Calculated properties

α-CsHF2 (space group I4/mcm) / DFT-PBEsol / electron band mass: 0.49 m_e
ordered Ga0.5Al0.5P (space group P-4m2), +3.6% equibiaxial strain in (110) / DFT-PBE / electron band mass: 0.34 m_e
B6P (boron subphosphide) (space group R-3m), +1.2% equibiaxial strain in (0001) / DFT-r2SCAN / electron band mass: 0.36 m_e
rock-salt cesium fluoride (space group Fm-3m), -1% equibiaxial strain in (001) / GLLB-SC / electron band mass: 0.44 m_e
ceria (cerium(IV) oxide), at p = 2.5 GPa / DFT (LDA) (remark: doubtful) / electron band mass: 3.15 m_e
YIn2Cu3O6 (space group C2/m) / DFT (LDA) / electron band mass: 0.62 m_e
AgAlTe2 (space group I-42d) / DFT-PBE / electron band mass: 0.10 m_e
zinc-blende ZnSe (space group F-43m), +2% uniaxial strain along [001] / rSCAN / electron band mass: 0.12 m_e [measured: unstrained ZnSe (F-43m): electron mass 0.16 m_e (zone-centre band edge, estimated for 0 K)]
Si2As2O (space group Cmc21) / DFT-PBEsol / electron band mass: 0.37 m_e
NaLiNb2O6 (space group R3), -2.4% strain along [0001], no Poisson relaxation / DFT-r2SCAN / electron band mass: 1.47 m_e
rock-salt NaCl (space group Fm-3m) / rSCAN / electron band mass: 0.40 m_e
Mg3PbSe4 (space group P-43m), keeping the Mg3HgSe4 lattice / mBJ / electron band mass: 0.68 m_e
MgBeSe2 (space group P3m1) / mBJ / electron band mass: 0.28 m_e
NaLi2Bi (space group Fm-3m), keeping the NaLi2Sb lattice / WC / electron band mass: 0.26 m_e
Ag2ZnSnO4 (space group C2/m) / DFT-PBE (remark: doubtful: the gap is so narrow that the bands may be inverted) / electron band mass: 0.28 m_e
half-Heusler HfPdSn (space group F-43m) / DFT (LDA) / electron band mass: 0.50 m_e
CrVO4-type gallium orthophosphate / DFT-r2SCAN / electron band mass: 0.40 m_e
CsCd4As2I3 (space group P-4m2), carriers: electrons / HSE06 with spin-orbit coupling where it matters / electron band mass: 0.17 m_e
ZnSiN2 (zinc silicon nitride) (space group Pmc21) / DFT-r2SCAN / electron band mass: 0.34 m_e
Li2CaPbO4 (space group I-42m) / DFT (LDA) / electron band mass: 0.55 m_e
rock-salt magnesia, +4.5% shear deformation between [001] and [110] / DFT-PBEsol / electron band mass: 0.34 m_e
CaAl2S4 (calcium thioaluminate) (space group I-4) / DFT-r2SCAN / electron band mass: 0.93 m_e
wurtzite ZnS (space group P63mc), at 2.5 GPa / DFT-r2SCAN / electron band mass: 0.20 m_e [measured: ZnS (P63mc) at ambient pressure: electron mass 0.28 m_e (experimental value quoted from Madelung's 1992 compilation)]
CuTe2I (space group P21/c) / r²SCAN+rVV10 / electron band mass: 1.14 m_e
zinc-blende gallium(III) arsenide (space group F-43m), at p = 2 GPa / r²SCAN+rVV10 / electron band mass: 0.06 m_e [measured: GaAs (F-43m) at ambient pressure: electron mass 0.065 m_e (298 K)]
PbTiO3 (lead titanium oxide) (space group P4mm) / DFT-PBEsol (remark: doubtful) / electron band mass: 0.76 m_e
cubic cadmium(II) sulfide (space group F-43m), biaxially strained by -2.25% in the (111) plane, cell otherwise fixed / DFT-PBEsol / electron band mass: 0.12 m_e [measured: unstrained CdS (P63mc): electron mass 0.2 m_e (at Γ)]
layered LiCoO2 (space group R-3m) / DFT-PBEsol / electron band mass: 1.53 m_e
cubic lanthanum aluminum oxide (space group Pm-3m), +3% strain along [110], no Poisson relaxation / DFT-PBE / electron band mass: 0.58 m_e
β-lithium antimonide, -0.8% uniaxial strain parallel to [110] / GLLB-SC (remark: doubtful: the result may have an error that comes from the set-up or the analysis) / electron band mass: 0.36 m_e
ordered Sc0.5In0.5N (space group R3m) / DFT-PBE / electron band mass: 0.20 m_e
BeZnS2 (space group P-4m2) / LDA (VWN) / electron band mass: 0.40 m_e